BaVAs2O8 (P21/c) by r2SCAN+U → rate of change of the band gap with pressure 8.3 meV/GPa, calculated band gap volume deformation potential -0.38 eV, calculated rate of change of the minimum vertical gap with the natural logarithm of volume -0.39 eV, logarithmic derivative of the magnetic moment with respect to volume 0.03, bulk modulus −V(∂P/∂V) 46.0 GPa
Ca3MgCu (P2_1/m) by r²SCAN → absolute value of eQV_zz/h at the copper nucleus 12.8 MHz, highest-frequency Cu NQR line 6.84 MHz
MgCrO4·5H2O (P-1) by r2SCAN+rVV10 → elastic stiffness C45 -2.3 GPa, elastic stiffness C46 -3.9 GPa, elastic stiffness C56 0.1 GPa
TaNi6Ga (P-6m2), neutral O interstitial, 24-atom simulation cell, with respect to the elemental phases by optB88-vdW (remark: doubtful: it includes the strain energy of another functional's geometry) → E_f -0.25 eV
V3O4F2 (P2_1) by r2SCAN+U → vanadium 3d occupation number per atom 3.0, band center ε_3d − E_VBM of occupied V states -3.01 eV, oxygen 2p occupation number per atom 4.9, band center ε_2p − E_VBM of occupied O states -4.48 eV, fluorine 2p occupation number per atom 5.6, band center ε_2p − E_VBM of occupied F states -6.55 eV
Sc2AlN (C2/c) by r²SCAN → Sc-3d N(EF) per eV per Sc atom 0.53, Al-3p N(EF) per eV per Al atom 0.15, N-2p N(EF) per eV per N atom 0.018
r-TiAl2, (116) surface plane by r²SCAN → electron work function 4.49 eV
Ti8CoAg3 (P4/mmm) by r²SCAN → heat of formation -0.10 eV atom⁻¹
Hf5Rh4Pd (P4/mmm) by r²SCAN → CIELAB lightness L* 73, a* coordinate in CIELAB color space 17, colour coordinate b* 24, C*ab 29
Li3TiF6 (C2/c) by r2SCAN+U → average atomic basin volume of lithium from Bader analysis 3.0 Å³, average atomic basin volume of titanium from Bader analysis 8.0 Å³, average atomic basin volume of fluorine from Bader analysis 14.5 Å³
LaRh2Al3 (Cmcm) by r²SCAN → average atomic basin volume of lanthanum from Bader analysis 23.4 Å³, average atomic basin volume of rhodium from Bader analysis 28.2 Å³, average atomic basin volume of aluminum from Bader analysis 10.3 Å³
VCo3Al2 (P4/mmm), in the unit cell of VCo3Ga2 by HSE06 → N(E) within ~0.2 eV of EF 0.382 states/eV per atom
β-Li2TiO3 by r²SCAN → strongest IR peak position 255 cm⁻¹, band strength A of the most intense IR absorption 1977 km/mol, total intensity of the IR-active modes 6410 km/mol, highest infrared-active longitudinal optical mode frequency 773 cm⁻¹
α-V2O5 by r2SCAN+D3(BJ) (remark: without LO-TO splitting) → ω_max(Γ) 1047 cm⁻¹; vs experiment: highest zone-centre phonon = 996 cm⁻¹ (layered V2O5 (PDF 41-1426), powder, operando Raman spectroscopy)
baddeleyite-type HfO2, S–vacancy defect pair (S_O–V_O) by r²SCAN (remark: S_O–v_O(+6) is lower with its parts further apart; S_O–v_O(+6) has rearranged away from the named sites; S_O–v_O(+6) may not be converged; the host may rearrange around S_O–v_O(+6); a level of S_O–v_O may be missing) → pairing energy (energy cost of separating the pair) for (S_O-V_O)⁺⁶ from S_O⁺⁴ + V_O⁺² -0.97 eV
beta-BeO, Be-site Ga, Δμ at the growth limit of lowest defect ΔHf by r2SCAN with HSE06 band edges → formation energy in the +1 charge state with the Fermi level at the valence band maximum -2.45 eV, formation energy in the 0 charge state with the Fermi level at the valence band maximum 4.28 eV, formation energy in the -1 charge state with the Fermi level at the valence band maximum 10.73 eV, formation energy in the -2 charge state with the Fermi level at the valence band maximum 19.50 eV, formation energy in the -3 charge state with the Fermi level at the valence band maximum 27.42 eV